First-principles data

Al2NP (space group P-4m2) was studied in r2SCAN+D3(BJ), where its atomic volume equals 14.5 A^3/atom.

Rb3Cd4F12 (space group Im-3m) was studied in r²SCAN, where its unscreened free-carrier plasma energy ħω_p equals 1.84 eV, its lowest-energy plasmon equals 1.31 eV, its width of the transparent region above the plasmon frequency equals 5.87 eV, its opaque-surface solar absorptance α_sol equals 79 %, its luminous transmittance T_lum for a 10 nm thin film equals 99 % and its mean ε2 over 800–2500 nm (interband only, no Drude term) equals 0.24.

Within r²SCAN, MgPd2Al9 (space group I41/amd) is found to have a distance between the nearest palladium and aluminum atoms of 2.60 Å, a closest Al–Al contact distance of 2.65 Å and a distance between the nearest magnesium and aluminum atoms of 3.21 Å.

TbInSiO5 (space group C2/c) was studied in r2SCAN+rVV10, where its E_f equals -3.04 eV atom⁻¹.

Within r2SCAN with HSE06 band edges, La on Ga's site in ZnInGaO4 (space group R3m) is found to have a no. of unpaired e⁻ (charge +1) of 1 and a no. of unpaired e⁻ (charge 0) of 0.00.

Cd2SnS2Te (space group P3m1) was studied in HSE, where its c44 equals -84.94 GPa.

Within r2SCAN+U+rVV10 shifted to the HSE06 gap, MoBr2Cl (space group Pmmn) is found to have a refractive index in the long-wavelength limit of 2.13, an electronic dielectric constant of 4.54, a refractive index at 589 nm of 2.25, a long-wavelength birefringence of 0.205, an optical anisotropy Δn (589 nm) of 0.260 and an Abbe number Vd of 12.

Heusler Pd2HfIn was studied in DFT-LDA, where its length of lattice vector a equals 6.444 Å. As measured, it has a = 6.534 Å (polycrystal, powder X-ray diffraction).